Simulation summary

[r²SCAN+rVV10 with HSE06 band edges] Ti2GaC (10-10) (P63/mmc) contact on Te (10-10) (P3121) (remark: this method failed a lab check: a barrier's change between two metals on one substrate): n-SBH = 0.19 eV, p-SBH = 0.22 eV
[MACE-MPA-0+D3(BJ) (machine-learned potential)] GeBiTe3 (P-31m), substitutional phosphorus impurity at the tellurium site (P_Te), 1 of 18 replaced: ΔE_sub = 0.98 eV
[DFT-r2SCAN] BaCdO2 (Pnma): ε_∞ = 4.65, lattice contribution to the static dielectric constant = 12.8, index of refraction = 2.16, double refraction = 0.023, below-gap reflectance = 0.134, electronic polarizability volume = 8.87 Å³ per formula unit
[DFT-HSE06] CuV4Te8 (F-43m): calculated energy gap for one spin direction = 0.87 eV
[r²SCAN+SOC] C15H21NO2 (P-1): valence-band spin splitting Δ_v = 0.00 meV, α (VB spin splitting) = 0.00 eV Å, conduction-electron spin splitting = 0.00 meV, spin-splitting coefficient α for conduction electrons = 0.00 eV Å
[DFT-r2SCAN] Y3Co2Pd (P4/mmm): lattice constant a = 3.430 Å, c = 10.26 Å, mass per unit volume = 6.753 g/cm³, mean distance to the closest neighbouring atom = 2.941 Å, mean nearest-neighbour (NN) distance of palladium for a coordination number of 8 = 3.014 Å
[r²SCAN+rVV10] wurtzite GaN: mass per unit volume = 6.15 g/cm³, E_hull (compound itself excluded from the hull) = -690 meV per atom, crystal binding energy relative to isolated atoms = 4.63 eV/atom [expt.: density 6.15 g/cm³ (wurtzite), cohesive energy 203 kcal/mol (wurtzite)]
[DFT-r2SCAN] Ag2Cr3TaS8 (Pmna): Cr–S nearest-neighbor distance = 2.41 Å, Ag–S nearest-neighbor distance = 2.42 Å, Ta–S nearest-neighbor distance = 2.45 Å
[MACE-MPA-0 (machine-learned potential)] PbZn3Te4 (P-43m): cell volume per atom = 34.5 Å3/atom
[DFT-r2SCAN] ZnSn(BO3)2 (R-3), at 300 K: lattice thermal conductivity (κ_l) along [100] = 11 W/mK, lattice thermal conductivity κ_l in the b direction = 11 W/mK, lattice thermal conductivity κ_l in the c direction = 8.4 W/mK
[BLYP] antifluorite Rb2O: cell volume per atom = 28.5 Å3/atom [expt.: volume 25.52 Å³/atom (diffraction)]
[DFT-PBEsol] Mg3Au2Al5 (C2/c): cell volume per atom = 18.4 Å3/atom